Ru2NiBaO8 in C2/m, No. 12 by r2SCAN+U -> electric field gradient (EFG) Vzz at barium nuclei -18.9 ×10²¹ V/m², asymmetry parameter of the electric field gradient at Ba 0.04, absolute value of the nuclear quadrupole coupling constant of barium 108 MHz, highest ν_NQR(Ba) 54.1 MHz, electric field gradient (EFG) Vzz at nickel nuclei -2.25 ×10²¹ V/m², asymmetry parameter of the electric field gradient at Ni 0.01
SrCu(OH)4·H2O in P2/c, No. 13 by r2SCAN meta-GGA -> root-mean-square displacement of oxygen atoms along a at 298 K 0.122 Å, root mean square displacement (RMSD) of O along the crystallographic b axis at 298 K 0.117 Å, rms vibrational amplitude of oxygen in the c direction at 298 K 0.138 Å, root-mean-square displacement of hydrogen atoms along a at 298 K 0.166 Å, root mean square displacement (RMSD) of H along the crystallographic b axis at 298 K 0.180 Å, rms vibrational amplitude of hydrogen in the c direction at 298 K 0.231 Å
IrSnTe in P2_1/c, No. 14 by r2SCAN meta-GGA -> bulk elastic modulus 117 GPa
Sr4Sb2Se(111) surface in Pbam, No. 55 by r2SCAN+rVV10 -> surface formation energy 0.60 J m-2
Mn0.5Zn0.5Pd in P4/mmm, random alloy by r2SCAN meta-GGA -> heat of mixing 13.3 meV per atom, interaction parameter of mixing Ω_mix 0.106 eV per shared site, total spin moment per atom 0.00 Bohr magnetons per atom, crystal density 9.63 g cm⁻³, V/V_Vegard − 1 0.4 %
HfIn3Sc3Se8 in R-3m, No. 166 by r2SCAN+rVV10 -> K 38.9 GPa
SnZr2 in I4/mcm, No. 140 by DFT-LDA -> lowest zone-center optical phonon frequency (negative if imaginary) 74.73 cm^-1
trilithium heptaphosphide in P2_12_12_1, No. 19 by r2SCAN shifted to the HSE06 gap -> long-wavelength index of refraction 2.69, optical dielectric constant 7.22, index of refraction at 589 nm 2.94, Δn(λ → ∞) 0.017, optical birefringence at 589 nm 0.023, photon energy at which the direct absorption coefficient reaches 1 μm⁻¹ 2.68 eV
NiGaSnSiO6 in R3 by DFT-LDA -> magnetic moment per atom 0.18 Bohr magnetons per atom
L12 Mn3Ge in Pm-3m, +2.4% uniaxial strain along [001] by HSE06 hybrid DFT -> calculated band gap Eg 0.00 eV [expt.: unstrained Mn3Ge (phase not stated): band gap = 0 eV (a metal, no gap)]
ordered Sn0.25Ge0.75Te in R3m, No. 160 by r2SCAN+rVV10 -> bulk elastic modulus 34 GPa [expt.: Sn0.25Ge0.75Te (alloy, R3m): bulk modulus = 34 GPa (resonant ultrasound spectroscopy at room temperature)]
ScCuBaTe3 in Cmcm, No. 63 by r2SCAN+rVV10 -> electron effective mass along a 0.32 m0, effective electron mass in the b direction 0.99 m0, electron effective mass along [001] 1.1 m0